Computed values

[r2SCAN and r2SCAN+rVV10] LiIn(IO3)4 [P-1, triclinic]: electronic permittivity = 3.93, ionic permittivity = 7.21, refractive index = 1.98, birefringence = 0.201, reflectance below the gap = 0.109, electronic polarisability = 31.3 Å³ per formula unit
[r2SCAN and r2SCAN+rVV10] C2H10N2Nd2O16S4 [P-1, triclinic]: electronic permittivity = 2.69, ionic permittivity = 4.34, refractive index = 1.64, birefringence = 0.066, reflectance below the gap = 0.059, electronic polarisability = 31.7 Å³ per formula unit
[hybrid DFT (HSE06)] Cd2TeS [R3m]: electronic permittivity = 6.27, refractive index = 2.50, birefringence = 0.016, reflectance below the gap = 0.184, electronic polarisability = 18.0 Å³ per formula unit
[hybrid DFT (HSE06)] BaSm2Ti3O10 [Cmcm, orthorhombic]: electronic permittivity = 4.52, refractive index = 2.13, birefringence = 0.065, reflectance below the gap = 0.130, electronic polarisability = 26.7 Å³ per formula unit
[hybrid DFT (HSE06)] MgAs2O4 [P4_2/mbc, tetragonal]: electronic permittivity = 3.47, refractive index = 1.86, birefringence = 0.177, reflectance below the gap = 0.091, electronic polarisability = 10.6 Å³ per formula unit
[DFT (r2SCAN)] SrLaAlO4 [I4mm, tetragonal]: electronic permittivity = 4.01, ionic permittivity = 15.7, refractive index = 2.00, birefringence = 0.017, reflectance below the gap = 0.111, electronic polarisability = 10.6 Å³ per formula unit [lab value: SrLaAlO4 (alloy, I4/mmm): refractive index = 1.996 (along c, ellipsometry at 488 nm); SrLaAlO4 (tetragonal, I4/mmm): electronic permittivity = 4.2 (along c, infrared reflectance)]
[hybrid DFT (HSE06)] alpha-VTeO4: electronic permittivity = 4.47, refractive index = 2.12, birefringence = 0.127, reflectance below the gap = 0.128, electronic polarisability = 9.94 Å³ per formula unit
[hybrid DFT (HSE06)] BaV2F12 [C2]: electronic permittivity = 2.40, refractive index = 1.55, birefringence = 0.004, reflectance below the gap = 0.047, electronic polarisability = 16.0 Å³ per formula unit
[hybrid DFT (HSE06)] BaCu2O3 [Cmmm, orthorhombic]: electronic permittivity = 4.56, refractive index = 2.13, birefringence = 0.577, reflectance below the gap = 0.131, electronic polarisability = 11.6 Å³ per formula unit
[DFT (r2SCAN)] IrSi3P2 [P1, triclinic]: electronic permittivity = 15.3, ionic permittivity = 2.76, refractive index = 3.91, birefringence = 0.265, reflectance below the gap = 0.351, electronic polarisability = 19.8 Å³ per formula unit
[r2SCAN and r2SCAN+rVV10] BaAgAs [P-6m2, hexagonal]: electronic permittivity = 12.6, ionic permittivity = 9.07, refractive index = 3.56, birefringence = 0.984, reflectance below the gap = 0.315, electronic polarisability = 15.6 Å³ per formula unit
[DFT (r2SCAN)] Ag2AuGaF6 [C2/m, monoclinic]: electronic permittivity = 3.73, ionic permittivity = 3.83, refractive index = 1.93, birefringence = 0.340, reflectance below the gap = 0.101, electronic polarisability = 15.9 Å³ per formula unit
[hybrid DFT (HSE06)] scheelite-type ScVO4 [I4_1/a, tetragonal]: electronic permittivity = 5.02, refractive index = 2.24, birefringence = 0.142, reflectance below the gap = 0.147, electronic polarisability = 8.54 Å³ per formula unit
[DFT (r2SCAN)] Ca2AlVO6 [C2/m]: electronic permittivity = 5.66, ionic permittivity = 37.6, refractive index = 2.38, birefringence = 0.011, reflectance below the gap = 0.167, electronic polarisability = 14.9 Å³ per formula unit
[DFT (r2SCAN)] Si2ON2 [Cmc21]: electronic permittivity = 3.19, lowest optical vibration at Γ = 185 cm⁻¹, highest vibration at Γ, with the longitudinal shift = 1228 cm⁻¹
[hybrid DFT (HSE06)] TiMnIrGe [F-43m]: electronic permittivity = 18.6, refractive index = 4.31, birefringence = 0.000, reflectance below the gap = 0.389, electronic polarisability = 10.8 Å³ per formula unit